Task: estimate the r2SCAN+rVV10 result for Cs₂LiAuCl₆ [C2/m].
Answer: volume 27.7 Å^3/atom

Q: What does GGA-PBEsol give for Rb₂PdO₂ [Immm]?
A: The volume is 17.5 Å^3/atom.

Task: estimate the r²SCAN result for SrMn₃O₆ [P3̄1m].
Answer: volume 12.7 Å^3/atom

Task: estimate the GGA-PBEsol result for ErS [Fm3̄m].
Answer: volume 19.5 Å^3/atom
Experimentally, ErS (Fm-3m) has a volume of 20.15 Å³/atom (diffraction).

Q: What does r2SCAN+U give for Li2Co3O6 [C2/m]?
A: The volume is 8.8 Å^3/atom.

Task: estimate the r2SCAN+rVV10 result for RbRuO₃ [Pm3̄m].
Answer: volume 12.1 Å^3/atom

Q: What does HSE give for Cd2P3Cl [C2/c]?
A: The volume is 22.9 Å^3/atom.
As measured, Cd2P3Cl (Cc) has a volume of 22.13 Å³/atom (diffraction).

Q: What does WC give for zinc-blende ZnS?
A: The volume is 19.7 Å^3/atom.
Experiment gives it a volume of 20.51 Å³/atom (diffraction).

Task: estimate the GGA-PBEsol result for ordered CdS₀.₅Te₀.₅ [P4̄m2].
Answer: volume 29.3 Å^3/atom

Task: estimate the r2SCAN+rVV10 result for SbSeI [P3m1].
Answer: volume 32.8 Å^3/atom
In experiments on SbSeI (Pnma), the volume is 31.15 Å³/atom (diffraction).

Task: estimate the LDA result for Ag₃SO₄ [Fm3̄m].
Answer: volume 12.8 Å^3/atom

Q: What does rev-vdW-DF2 give for WTc2Si [Fm-3m]?
A: The volume is 14.1 Å^3/atom.